| Compound | Symmetry | System | Theory | Remark | Result | experiment |
|---|---|---|---|---|---|---|
| GdCo9Si2 | I41/amd, no. 141 | 155Gd Mössbauer spectrum | DFT (r2SCAN) | - | Gd Mössbauer isomer shift with respect to a source in SmPd3 0.32 mm/s; e²qQ for Gd 1.65 mm/s; gadolinium electric field gradient (V_zz) 3.75 ×10²¹ V/m²; EFG asymmetry (Gd) 0.00 | - |
| RbAu(SeO4)2 | C2/m | - | r²SCAN with spin–orbit coupling | The holes are so heavy that they may hop rather than move in bands, which the calculation assumes | thermopower S (undoped, T = 900 K) -624 μV K⁻¹ | - |
| Ca4Al6WO16 | I-43m | - | vdW-DF2 | - | cell volume per atom 15.9 Å³/atom | volume 14.85 Å³/atom (diffraction) |
| TbCoSi2 | Cmcm, no. 63 | - | DFT (r2SCAN) | - | worst-axis resistivity scaling figure of merit ρ_0 × λ 34.8 ×10⁻¹⁶ Ω m² | - |
| Zr3Si | I4/mmm, no. 139 | - | DFT (r2SCAN) | - | cell volume per atom 20.3 Å³/atom | - |
| Na6CuF8 | I4/mmm, no. 139 | - | r²SCAN shifted to the HSE06 gap | - | direct absorption edge (α = 1 μm⁻¹) 4.54 eV; theoretical absorption edge offset above E_g 0.05 eV; direct absorption edge (α = 10 μm⁻¹) 8.17 eV; α_direct at λ = 589 nm 0.00 per μm; limiting efficiency of a 0.5-micrometre-thick solar cell based on the direct absorption spectrum 0.0 % | - |
| Na3Ca2PaO6 | C2/m, no. 12 | - | DFT (r2SCAN) | - | effective mass of holes in the [101] direction 3.3 m_e; hole effective mass along [010] 3.5 m_e; effective mass of holes in the [10−1] direction 7.0 m_e | - |
| ordered GaSb0.25As0.75 (210) surface | P-43m, no. 215 | a half-occupied layer of SbAs termination above Ga, from the bulk band edges | hybrid DFT (HSE06) | - | surface ionization energy 5.12 eV | - |
| Ta4AsP7 | P1 | - | GAM | - | cell volume per atom 15.2 Å³/atom | - |
| Ba2Zn2(PO4)2(TeO3) | P21/c, no. 14 | - | DFT (r2SCAN) | - | conduction-band effective mass 13.00 m_e | - |
| TaNbFe | Ima2, no. 46 | - | DFT (r2SCAN) | - | antiferromagnetic transition temperature 603 K; T_ord (mean field) 813 K; bandwidth of spin-wave excitations 478 meV; speed of the fastest magnons 83 km s⁻¹ | - |
| delta-Y2S3 | P21/m, no. 11 | holes | HSE06 with spin–orbit coupling | - | Seebeck coefficient α for a doping density of 1e+18/cm³ at 600 K 579 μV K⁻¹; Seebeck coefficient α for a doping density of 1e+19/cm³ at 600 K 382 μV K⁻¹; Seebeck coefficient α for a doping density of 1e+20/cm³ at 600 K 194 μV K⁻¹; Seebeck coefficient α for a doping density of 1e+21/cm³ at 600 K 68 μV K⁻¹ | - |
| Na2PuSn3Se6 | C2/m, no. 12 | - | r²SCAN+rVV10 | - | m*_DOS (electrons) 3.9 m_e; effective density of states in the conduction band at 300 K 1.9e+20 per cm³; separation between the lowest conduction band and the next one of the same spin 0.18 eV; hole effective mass m_p* 0.87 m_e; density of states effective mass of holes 1.7 m_e; hole effective density of states (Nv) at 300 K 5.7e+19 per cm³ | - |
| Sr2Zn15In2 | R-3m | - | DFT (r2SCAN) | - | unscreened Drude ħω_p 4.26 eV; minimum unscreened ħω_p over polarizations 4.19 eV; lowest-energy plasmon 11.66 eV; plasmonic quality factor −ε_1/ε_2 at 633 nm 0.48; solar absorptivity of the opaque material 27 %; visible light transmission (VLT) through a 10 nm film 11 % | - |
| Ba4PdSb2 | I-42d, no. 122 | - | DFT (r2SCAN) | - | net magnetic moment μ 0.00 Bohr magnetons per atom | - |
| Rb4Ag2BiAs | Amm2, no. 38 | - | r²SCAN+rVV10 | - | m*_DOS (electrons) 0.26 m_e; effective density of states in the conduction band at 300 K 3.3e+18 per cm³; energy of the next conduction band above the lowest one 0.14 eV; hole effective mass m_p* 3.4 m_e; density of states effective mass of holes 7.7 m_e; hole effective density of states (Nv) at 300 K 5.3e+20 per cm³ | - |
| Mg4CuGa | I422, no. 97 | at 6 GPa | PET-MAD-S 1.6 (machine-learned potential) | - | cell volume per atom 17.2 Å³/atom | - |
| ordered LaPt2In0.5Al1.5 | P-4m2, no. 115 | - | DFT (r2SCAN) | - | Fermi-level DOS including spin-orbit effects 0.63 per eV per atom | - |
| Cr4V2O9 | P-3c1 | - | r²SCAN+U | - | vanadium electric field gradient (V_zz) 8.44 ×10²¹ V/m²; EFG asymmetry (V) 0.00; magnitude of C_Q(V) 10.6 MHz; highest V NQR frequency 2.27 MHz | - |
| Sr2Ag4InBi3 | P-4m2 | - | r²SCAN+rVV10 | - | cell volume per atom 26.9 Å³/atom | - |
| LaP(100)/NdN(100) interface | - | - | r²SCAN+rVV10 | - | work of separation W_sep 0.97 J/m^2; shortest distance across the interface 1.77 angstrom; interface dipole potential 0.40 eV | - |
| ZrCo2Si2 | I4/mmm, no. 139 | - | DFT (r2SCAN) | - | compression modulus 200 GPa | - |
| Cs3B6H12S4Br | P63mc, no. 186 | - | DFT (r2SCAN) | - | average LO phonon energy 15 meV | - |
| Mg2RuSn | P63/mmc, no. 194 | 119Sn Mössbauer spectrum | DFT (r2SCAN) | - | isomer shift (IS) at the Sn site relative to CaSnO3 or SnO2 1.73 mm/s; Mössbauer quadrupole splitting of tin -2.41 mm/s; tin electric field gradient (V_zz) 29.1 ×10²¹ V/m²; EFG asymmetry (Sn) 0.00 | - |
| ordered Zr0.5Ti0.5Ni2 | Cmmm, no. 65 | - | MACE-MPA-0 (machine-learned potential) | - | compression modulus 137 GPa | - |
| SrB2Se4 | P21/c, no. 14 | - | DFT (r2SCAN) | - | conduction-band effective mass 2.50 m_e | - |
| MgZrZn2 | P4/mmm, no. 123 | - | DFT (r2SCAN) | - | magnesium electric field gradient (V_zz) 1.87 ×10²¹ V/m²; EFG asymmetry (Mg) 0.00; magnitude of C_Q(Mg) 9.00 MHz; highest Mg NQR frequency 2.70 MHz; zirconium electric field gradient (V_zz) -9.46 ×10²¹ V/m²; EFG asymmetry (Zr) 0.00 | - |
| graphite (C) | P63/mmc, no. 194 | +1% uniaxial strain along [1-100] | DFT (LDA) | - | lowest optical phonon frequency at Γ (imaginary shown as negative) 45.21 1/cm | - |
| La6CoSn2 | Fm-3m, no. 225 | - | DFT (r2SCAN) | - | bare plasma frequency ω_pl 2.56 eV; √⟨v_F²⟩ 3.75 ×10⁵ m/s; resistivity–mean free path product (ρλ) 30.2 ×10⁻¹⁶ Ω m² | - |
| GaCr5S8 | Cm, no. 8 | - | hybrid DFT (HSE06) | - | theoretical minimum vertical gap between the valence and conduction bands 2.22 eV | - |
| SiGe3O8 | P-4 | +2.4% biaxial strain in the (001) plane | DFT-PBEsol | - | total energy per atom referenced to zero strain 2.057 meV per atom; average in-plane stress (σ_xx + σ_yy)/2 (tensile > 0) 0.879 GPa | - |
| interface between Cu(001) and SrMoO4(112) | - | - | r²SCAN+rVV10 with HSE06 band edges | - | E_c − E_F at the interface 0.86 eV | - |